compound & symmetry & case & theory & remark & result & lab value \\
\hline
ordered LaIn$_{0.5}$Ga$_{0.5}$ & P4/mmm & (100)-oriented surface, terminated by a half-occupied layer of InGa over 2 La & DFT (r2SCAN) & - & out-of-plane displacement of outer indium atoms (positive away from the slab centre) -0.12 Å; out-of-plane displacement of outer gallium atoms (positive away from the slab centre) -0.32 Å & - \\
Li$_2$CN$_2$ & I4/mmm & Li vacancy & r2SCAN with HSE06 band edges & further charges may be stable & (−/0) acceptor level above the valence band 1.42 eV; (−/0) acceptor level below the conduction band 3.47 eV & - \\
Rb$_2$Al$_2$O(BO$_3$)$_2$ & P2$_1$/c & - & r2SCAN shifted to the HSE06 gap & - & optical absorption edge at 1 μm⁻¹ (direct transitions only) 7.07 eV; theoretical excess of the optical onset over the energy gap 1.02 eV; optical absorption edge at 10 μm⁻¹ (direct transitions only) 8.14 eV; direct optical absorption coefficient α at λ = 589 nm 0.00 per μm; ideal solar cell efficiency for a 0.5 μm thick absorber with direct absorption only 0.0 % & - \\
Li2HgPuCl8 & P2/m & - & r2SCAN+U & - & energy above hull (E$_{hull}$) 30 meV/atom; mass density 4.08 g cm⁻³ & - \\
La$_2$YInO$_6$ & P2$_1$/c & - & DFT (r2SCAN) & - & one-dimensional rms displacement of La atoms at 0 K 0.035 Å; one-dimensional rms displacement of Y atoms at 0 K 0.034 Å; one-dimensional rms displacement of In atoms at 0 K 0.032 Å; one-dimensional rms displacement of O atoms at 0 K 0.061 Å & - \\
beta-Mn2V2O7 & C2/m & - & PET-OMat-S (machine-learned potential) & - & V/N 13 Å^3/atom & volume 12.85 Å³/atom (diffraction) \\
LaRuSn$_2$ & P2$_1$/m & - & DFT (r2SCAN) & - & unscreened Drude plasma energy 3.01 eV; minimum unscreened plasma energy over polarizations 2.34 eV; first (lowest) plasmon energy 14.03 eV; solar absorptivity of the opaque material 51 %; visible transmittance T$_{vis}$ at a film thickness of 10 nm 28 %; spectral extent of optical hyperbolicity 0.00 eV & - \\
Ca$_3$Zn$_2$Ga$_3$ & Cmcm & - & DFT (r2SCAN) & - & average Bader charge of Ca 1.34 e; average Bader charge of Zn -0.57 e; average Bader charge of Ga -0.97 e & - \\
V5MnFe4 & P4/mmm & - & rVV10 & - & lowest Γ-point phonon frequency excluding acoustic modes (imaginary reported as negative) 73.82 cm⁻¹ & - \\
amorphous Hf0.6Si0.4O2 on GaN & - & - & dielectric-dependent PBE0 & a learned potential made the glass & theoretical band-gap energy of the gate insulator 7.376 eV & - \\
NiRh4Bi5 & C2/c & - & r2SCAN+rVV10 & - & magnetic moment per atom 0.0 Bohr magnetons per atom & - \\
BiOF & Pnma & - & DFT (r2SCAN) & - & electron effective mass for density of states calculations 0.90 m0; N$_c$ at 300 K 2.1e+19 per cm³; gap to the next-higher conduction band 0.47 eV; m$_h$ 3.4 m0; valence band DOS mass 5.2 m0; effective density of states for holes at T = 300 K 2.9e+20 per cm³ & - \\
Ir$_6$Cd$_3$Al$_2$Ga & Cmmm & - & DFT-LDA & - & average DOS within approximately ±0.4 eV of the Fermi level 0.470 states/eV per atom & - \\
TiNbGa2 & Amm2 & - & DFT (r2SCAN) & - & ⟨V$_{Bader}$⟩(Ti) 11.6 Å3; ⟨V$_{Bader}$⟩(Nb) 17.0 Å3; ⟨V$_{Bader}$⟩(Ga) 18.4 Å3 & - \\
thortveitite-type In$_2$Si$_2$O$_7$(010)/rhombohedral Ba$_3$W$_2$O$_9$(11$\bar{2}$3) & - & - & r2SCAN+rVV10 & - & work of separation 1.05 J/m2; minimum atom–atom distance between film and substrate 2.01 Å; dipole-induced potential shift at the interface 0.635 eV & - \\
P-3m1 La2O2Se(0001) on R-3m RbLaO2(10-11) & - & - & r2SCAN+rVV10 & - & work of separation 0.779 J/m2; minimum atom–atom distance between film and substrate 2.33 Å; dipole-induced potential shift at the interface 2.07 eV & - \\
Ca$_5$Sb$_3$Br & P6$_3$/mcm & - & r2SCAN+rVV10 & - & energy above hull (E$_{hull}$) 0.0 meV/atom; E$_{coh}$ per atom 3.77 eV atom⁻¹; mass density 4.17 g cm⁻³; formation enthalpy with spin-orbit coupling -1.444 eV atom⁻¹ & - \\
Mg$_3$Ni$_4$Ga$_2$ & C2/m & - & DFT (r2SCAN) & - & wavelength at the reflectance minimum 430 nm; dip reflectance 44 % & - \\
CaF2-type FeSi$_2$ & - & (111) plane strained biaxially by +1.5% & hybrid DFT (HSE06) & - & theoretical bandgap energy 0.0 eV & unstrained FeSi2 (beta (orthorhombic), Cmce): band gap 0.81 eV (single crystal, 4 K, optical transmission) \\
rock-salt BaTe & Fm-3m & at 300 K & r2SCAN+rVV10 & - & κ$_L$ 9.8 W/mK; κ$_L$ (isotopically pure) 10 W/mK; lattice thermal conductivity including grain-boundary scattering (100 nm grains) 6.6 W/mK; phononic thermal diffusivity 10 mm²/s; isochoric heat capacity Cv 0.95 MJ/(m³ K); heat-capacity-weighted mean anharmonic linewidth relative to frequency (%) 0.86 & - \\
SrPS$_4$ & P$\bar{1}$ & - & r2SCAN+rVV10 & - & stiffness coefficient c$_{44}$ 14.8 GPa; stiffness coefficient c$_{55}$ 11.1 GPa; stiffness coefficient c$_{66}$ 12.1 GPa; stiffness coefficient c$_{14}$ -2.9 GPa; stiffness coefficient c$_{15}$ -0.3 GPa; stiffness coefficient c$_{16}$ 7.6 GPa & - \\
HfTaNi4 & Imma & - & DFT (r2SCAN) & - & theoretical band gap with SOC 0.00 eV & - \\
Cd$_2$PuO$_5$ & Cmcm & - & r2SCAN+U & - & energy above hull (E$_{hull}$) 131 meV/atom; mass density 7.21 g cm⁻³ & - \\
TiRu2Si & Fm-3m & -0.5% uniaxial strain along [110] & TM & - & average DOS within approximately ±0.2 eV of the Fermi level 0.021 states/eV per atom; energy relative to the unstrained structure 0.454 meV/atom; uniaxial stress (tension positive) -1.875 GPa & - \\
ekanite (Ca$_2$ThSi$_8$O$_{20}$) & - & O vacancy, Wyckoff position 16k (0.05, 0.25, 0.37) & DD-RSH-CAM & further charges may be stable & (0/2+) transition level above the valence band 4.72 eV; (0/2+) transition level below the conduction band 4.65 eV & - \\
LiTl$_2$AlF$_6$ & Fm$\bar{3}$m & - & DFT (r2SCAN) & - & electric field gradient V$_{zz}$ at Li 0.00 ×10²¹ V/m²; electric field gradient V$_{zz}$ at Tl 0.00 ×10²¹ V/m²; electric field gradient V$_{zz}$ at Al 0.00 ×10²¹ V/m²; electric field gradient V$_{zz}$ at F 6.94 ×10²¹ V/m²; η$_Q$(F) 0.00 & - \\
Rb$_2$CrMoN$_4$ & R3 & - & r2SCAN shifted to the HSE06 gap & - & theoretical excess of the optical onset over the energy gap 0.42 eV; optical absorption edge at 10 μm⁻¹ (direct transitions only) 1.67 eV; direct optical absorption coefficient α at λ = 589 nm 63 per μm; ideal solar cell efficiency for a 0.5 μm thick absorber with direct absorption only 20.5 % & - \\
Mg$_3$NbO$_4$ & Cmmm & - & TASK & - & average DOS within approximately ±0.4 eV of the Fermi level 0.294 states/eV per atom & - \\
MgPd$_2$Pt & Fm$\bar{3}$m & - & DFT (r2SCAN) & - & n(Pd 4d) per atom summed over filled states 9.5; occupied Pd 4d band centre relative to E$_F$ -2.62 eV; n(Pt 5d) per atom summed over filled states 9.2; occupied Pt 5d band centre relative to E$_F$ -2.55 eV & - \\
AgSn$_2$Bi$_3$ & P3m1 & - & r2SCAN+rVV10 & - & enthalpy of formation 0.0 eV atom⁻¹ & - \\
Mn3Co20B6 & Fm-3m & (111) surface, ending in Co over Mn & DFT (r2SCAN) & - & work function Φ 4.6 eV & - \\
La$_2$Pt$_4$Ga$_3$P & P$\bar{4}$m2 & - & DFT (r2SCAN) & - & stiffness coefficient c$_{11}$ 176 GPa; stiffness coefficient c$_{12}$ 89.9 GPa; stiffness coefficient c$_{13}$ 121 GPa; stiffness coefficient c$_{33}$ 176 GPa; stiffness coefficient c$_{44}$ 45.0 GPa; stiffness coefficient c$_{66}$ 1.1 GPa & - \\